Computed values

bismuth orthoniobate (BiNbO₄) (space group C2) / r2SCAN / ΔH_f: -2.20 eV atom⁻¹
Cd₃TeS₂ (space group Fdd2), Te(Cd) defect, crystallographic site 16b, atomic coordinates (0.02, 0.08, 0.51) / r2SCAN+rVV10 with HSE06 band edges / zero-phonon transition energy for hole capture by the q = 0 defect: 0.88 eV / E_rel (h⁺ capture at q = 0): 0.31 eV / avg. phonon energy (h⁺ capture at q = 0): 16 meV / Huang–Rhys factor (lower bound) for hole capture in the 0 charge state: 19.7 / classical barrier for nonradiative hole capture in charge state 0: 0.27 eV / PL peak position for radiative hole capture by the 0 charge state: 0.57 eV
BiY₂ (space group P4/nmm) / r2SCAN+rVV10 / total spin moment (SOC included): 0.34 μB per formula unit
Na3Ca2NpS6 (space group C2/m) / r2SCAN / net spin moment: 0.17 μB/atom
Ni₂SrF₆(112̄0) slab (space group P3̄1m), 7.8 Å thick layer / r2SCAN / E_surf: 0.75 J m⁻²
RuFeLaSrO₆ (space group Pc) / r2SCAN+U / Bader partial charge averaged over Sr sites: 1.62 e / Bader partial charge averaged over La sites: 2.16 e / Bader partial charge averaged over Fe sites: 1.89 e / Bader partial charge averaged over Ru sites: 1.83 e / Bader partial charge averaged over O sites: -1.25 e
magnesium germanium nitride (MgGeN₂) (space group I4̄2d), ε_biax = -2.4% in the (110) plane / M06-SX / calculated bandgap energy: 4.61 eV; vs measured: MgGeN2 (Pna21): band gap 4.28 eV (film, optical transmittance)
Pt₂IrRuLa₆ (space group R3) / r2SCAN / number of electrons in occupied 5d states per La atom: 2.0 / lanthanum 5d band centre (filled states only, Fermi level at zero): -2.28 eV / number of electrons in occupied 4f states per La atom: 0.2 / lanthanum 4f band centre (filled states only, Fermi level at zero): -2.19 eV / number of electrons in occupied 4d states per Ru atom: 7.5 / ruthenium 4d band centre (filled states only, Fermi level at zero): -1.91 eV
ScZrSb (space group P4/nmm) / LDA (remark: doubtful: it includes the strain energy of another functional's geometry) / ΔE_mix vs. P4/nmm Sc₂Sb and P4/nmm Zr₂Sb: 51.15 meV/atom
Cs2TiOF4 (space group Cmcm) / HSE06 / calculated minimum direct band gap: 6.53 eV / calculated energy gap including spin-orbit interaction: 6.52 eV
CoTa₂ (space group I4/mcm) / r2SCAN / ρλ along the worst axis: 12.7 ×10⁻¹⁶ Ω m²
Ir₃ZrCa₂ (space group P6₃/mmc) / r2SCAN / plasma frequency ω_p: 3.8 eV / Fermi-surface rms of the electron group velocity: 0.35 ×10⁶ m/s / total DOS at the Fermi level (both spins): 0.88 per eV per atom / electron-phonon coupling parameter λ_ep: 1.98 / λ_tr: 1.60 / energy below which phonons contribute 50% of the transport coupling constant λ_tr: 7.1 meV